Calculated properties

Task: estimate the GW (G0W0 from PBE) result for zincblende BAs (under 12 GPa).
Answer: theoretical band gap 1.70 eV
Experimentally, BAs (cubic (zinc blende), F-43m) at ambient pressure has a band gap of 1.82 eV (single crystal, 300 K, UV-visible absorption).

Q: What does LAK give for cubic KTaO3 (under biaxial strain of -1% in the (001) plane)?
A: The theoretical band gap is 2.83 eV.
As measured, unstrained KTaO3 (Pm-3m) has a band gap of 3.6 eV (powder, diffuse reflectance absorption spectroscopy).

Q: What does DFT (r2SCAN) give for Ag2Au3S5 (C2/m)?
A: The theoretical band gap is 0.65 eV.

Q: What does GW (G0W0 from LDA) give for 1T-SnSSe?
A: The theoretical band gap is 1.15 eV.
In the lab, SnSSe (alloy, P-3m1) shows a band gap of 1.59 eV (nanostructure, diffuse reflectance).

Q: What does DFT (r2SCAN) give for Ba2MnO3 (C2/c)?
A: The theoretical band gap is 2.07 eV.

Task: estimate the hybrid DFT (HSE06) result for WSe3Cl (P-1).
Answer: theoretical band gap 0.79 eV

Task: estimate the GW (G0W0 from PBE) result for KO (P63/mmc).
Answer: theoretical band gap 5.10 eV

Task: estimate the DFT (r2SCAN) result for BeCO3 (P3121).
Answer: theoretical band gap 6.68 eV